Simulation summary

r2SCAN predicts that Al9Ir2Sr in P6/mmm (remark: metallic, and in good metals electrons carry most of the heat) has a bulk over shear modulus of 1.62, a longitudinal sound speed of 5.73 km/s, a transverse sound speed of 3.33 km/s, a mean sound speed of 3.70 km/s, a Debye temperature of 412 K and a minimum lattice thermal conductivity of 0.97 W/(m K).

rev-vdW-DF2 gives a neutral W interstitial in WTi2SnS8 in C2/m (36-atom cell, from the pure elements) (remark: doubtful: it includes the strain energy of another functional's geometry) a formation energy of 0.81 eV.

r2SCAN gives Y2AuAl6Si4 in R-3m a states at the Fermi level of 0.22 per eV per atom.

r²SCAN shifted to the HSE06 gap gives AsLi3Se4 in Pmn21 a calculated onset above band gap of 0.31 eV, an onset of direct absorption at 10 per μm of 2.89 eV, a direct absorption at 589 nm of 0.00 per μm and an efficiency of an ideal solar cell 0.5 μm thick by direct absorption of 8.5 %.

r²SCAN+rVV10 gives C5H5NO3SZn in P21/c a calculated least direct gap of 3.22 eV.

r2SCAN predicts that Ca2GaZn2 in Immm has a volume of 22.3 Å³/atom.

HSE06 + spin-orbit coupling predicts that holes in Ba3O7Ti2 in Fmm2 has a Seebeck coefficient at 900 K (doping 1e+18 per cm³) of 874 μV/K, a Seebeck coefficient at 900 K (doping 1e+19 per cm³) of 675 μV/K, a Seebeck coefficient at 900 K (doping 1e+20 per cm³) of 477 μV/K and a Seebeck coefficient at 900 K (doping 1e+21 per cm³) of 278 μV/K.

HSE06 predicts that InScSe5Sr2 in Cmc21 has a calculated band gap of 2.29 eV.

PBEsol predicts that Ba3SiO5 (tribarium silicate) in P-43m has a mean electronic relative permittivity of 3.605, a long-wavelength refractive index (mean over directions) of 1.899 and a birefringence (extraordinary less ordinary index) of 0.000.

r²SCAN+rVV10 with HSE06 band edges gives H_i in ottemannite tin sesquisulfide in Pnma (under the most favorable growth conditions for the defect) (remark: further charges may be stable) a formation energy with Fermi level in mid gap of 1.07 eV.

r2SCAN predicts that AgCdF4 in I4/mcm has an energy above hull of 0.0 meV/atom, a cohesive energy of 3.16 eV/atom and a density of 6.14 g/cm³.

HSE06 predicts that Cl_O in ilmenite-type zinc metatitanate (remark: further charges may be stable) has a zero phonon line (hole capture at charge 0) of 3.93 eV, a relaxation energy (hole capture at charge 0) of 1.03 eV, a mean phonon energy (hole capture at charge 0) of 69 meV, a lower bound on the Huang Rhys factor (hole capture at charge 0) of 15.0, a classical barrier to nonradiative capture (hole capture at charge 0) of 2.02 eV and an emission peak if radiative (hole capture at charge 0) of 2.89 eV.

HSE06 gives In2S2Se in R-3m a calculated band gap of 1.06 eV.

r²SCAN+rVV10 predicts that amorphous Si77C15H8 (mass density 2.190 g cm⁻³) (remark: a learned potential made the glass; this method failed its lab check; its conductivities tend to be low) has a Allen-Feldman thermal conductivity at 300 K of 0.657 W/(m K) and a thermal diffusivity at 300 K of 0.390 mm²/s.

When HoNbO4 (C2/c) is measured, the bulk modulus is 185 GPa (fergusonite, monoclinic, 300 K, high-pressure powder XRD). r2SCAN predicts that monoclinic fergusonite-type holmium niobate has a bulk modulus of 159 GPa.

r²SCAN+U gives MgO10P2V2 in P21/c (temperature: 300 K) a frequency below which heat is carried (50%) of 75 cm-1 and a frequency below which heat is carried (90%) of 224 cm-1.

r²SCAN+rVV10 with HSE06 band edges predicts that Sr4P2O (001) covered by GaBO3 (10-14) has a valence offset (film less substrate) of -5.09 eV and a conduction offset (film less substrate) of -0.690 eV.

r2SCAN gives half-Heusler lithium zinc phosphide (-1% isotropic strain within the (111) plane) an energy relative to the unstrained cell of 1.800 meV/atom and a mean in-plane stress, positive in tension of -1.827 GPa.

HSE12s gives Pt2Ta in Cmcm a calculated band gap of 0.00 eV.

r2SCAN predicts that LaMnO6SbSr in Pc (remark: not an altermagnet, but too close in energy to one to be ranked) has a spin polarisation of a current along its best direction of 0.00 %, a largest altermagnetic splitting of 0.00 eV and a mean altermagnetic splitting of 0.000 eV.

r²SCAN+rVV10 predicts that SSeTa4 in P4mm has a density of 12.93 g/cm³, an energy above competing phases of 30 meV/atom, a cohesive energy of 7.14 eV/atom and a states at Fermi level of 0.59 per eV per atom.

HSE06 + spin-orbit coupling predicts that free carriers (electrons) in BaTeO3 (barium tellurite) in P21/m has a Seebeck coefficient at 300 K (doping 1e+18 per cm³) of -654 μV/K, a Seebeck coefficient at 300 K (doping 1e+19 per cm³) of -455 μV/K, a Seebeck coefficient at 300 K (doping 1e+20 per cm³) of -257 μV/K and a Seebeck coefficient at 300 K (doping 1e+21 per cm³) of -67 μV/K.

LAK gives Bi2Ge2O7 in C2/m an onset of strong absorption (10 per μm) of 4.192 eV, a reflectance at 589 nm of 12.79 %, a refractive index at 589 nm of 2.114, an extinction coefficient at 589 nm of 0.000, a refractive index at 193 nm of 2.171 and an extinction coefficient at 193 nm of 1.214.

r²SCAN+rVV10 predicts that Cd2ZnSe3 in Imm2 has a compliances at 0 K (S11) of 19.4 1/TPa, a compliances at 0 K (S22) of 18.8 1/TPa, a compliances at 0 K (S33) of 32.4 1/TPa, a compliances at 0 K (S12) of 0.49 1/TPa, a compliances at 0 K (S13) of -13.5 1/TPa and a compliances at 0 K (S23) of -13.6 1/TPa.

r2SCAN gives AuGaLa2Rh in P21/m a colour CIELAB (L*) of 76, a colour CIELAB (a*) of 0.00, a colour CIELAB (b*) of 2 and a colour CIELAB (C*) of 2.

HSE06 gives a (100) slab of Gd2S3-type yttrium(III) oxide (O-terminated, with 2 O beneath, from the bulk band edges) a surface ionization energy of 7.11 eV.

r²SCAN+rVV10 predicts that SbAsP2 in R3m has an electrons per atom (filled shells, Sb 5s) of 1.8, a band centre from the Fermi level (filled shells, Sb 5s) of -9.55 eV, an electrons per atom (filled shells, Sb 5p) of 3.0, a band centre from the Fermi level (filled shells, Sb 5p) of -4.20 eV, an electrons per atom (filled shells, As 4s) of 1.8 and a band centre from the Fermi level (filled shells, As 4s) of -11.30 eV.

r²SCAN+rVV10 predicts that In4GeSe4 in Pa-3 has a formation energy of -0.57 eV/atom.

In experiments on BeTe (F-43m), the band gap is 2.8 eV. B3LYP predicts that BeTe in F-43m has a calculated band gap of 3.41 eV.

HSE06 gives K3As (potassium arsenide) in P63/mmc a calculated least direct gap of 0.79 eV.

r2SCAN predicts that Ba2BiMg4Sn3 in P-4m2 has an interband ε2 (3 eV) of 19 and an interband ε2 (5 eV) of 5.1.

r2SCAN gives IrNi14Sn in Amm2 a magnetisation of 0.63 T and a spin polarisation at Fermi level of -68 %.